rutile-type TaO$_{2}$, uniaxial strain ∥ [100]: +0.75%
functional: PET-MAD-S 1.6 (machine-learned potential)
volume: 11.7 Å³/atom
observed: unstrained TaO2 (I41/a): volume 11.31 Å³/atom (diffraction)

Sn$_{4}$SbAs$_{2}$ [I$\bar{4}$2m]
functional: PBEsol
density of states within about 0.2 eV of the Fermi level: 0.367 states/eV per atom
shear modulus (Hill average): 5.65 GPa
Young's modulus (Hill average): 16.19 GPa
elastic constant C11: 63.56 GPa
elastic constant C12: 41.66 GPa
elastic constant C13: 28.40 GPa

lanthanum silver silicide (LaAg$_{2}$Si$_{2}$) [I4/mmm]
functional: r2SCAN
resistivity from phonons at 300 K (in the basal plane): 14.51 μΩ cm
resistivity from phonons at 300 K (along c): 15.06 μΩ cm
electron-phonon coupling constant λ: 0.242
electrons' mean free path at 300 K: 15.09 nm

molybdenum nitride (Mo$_{3}$N$_{2}$) [R$\bar{3}$c]
functional: r2SCAN
electrons per atom (filled shells, Mo 4d): 4.8
band centre from the Fermi level (filled shells, Mo 4d): -3.59 eV
electrons per atom (filled shells, N 2p): 4.0
band centre from the Fermi level (filled shells, N 2p): -6.94 eV

(001)-oriented SrCrP$_{2}$O$_{7}$ surface [P2$_{1}$/c], O termination above Sr, from the bulk band edges
functional: r²SCAN+U
surface ionization energy: 4.58 eV

rubidium scandium telluride (RbScTe$_{2}$) [P6$_{3}$/mmc]
functional: PET-OMAD-S (machine-learned potential)
lowest optical phonon at the zone centre (negative if imaginary): 31.77 cm⁻¹

Sr$_{6}$Fe(CN$_{2}$)$_{2}$N$_{3}$ [P2$_{1}$2$_{1}$2]
functional: r2SCAN
energy above hull: 0.0 meV/atom
cohesive energy: 4.87 eV/atom
density: 4.16 g/cm³

Rh [Fm-3m], dilute Cu solute
functional: r2SCAN
remark: it replaces Rh
heat of solution from its element: 0.30 eV
heat of solution at saturation: 0.30 eV
change of volume: -1.5 Å³ per solute atom
strongest binding with a neighbouring vacancy: -0.06 eV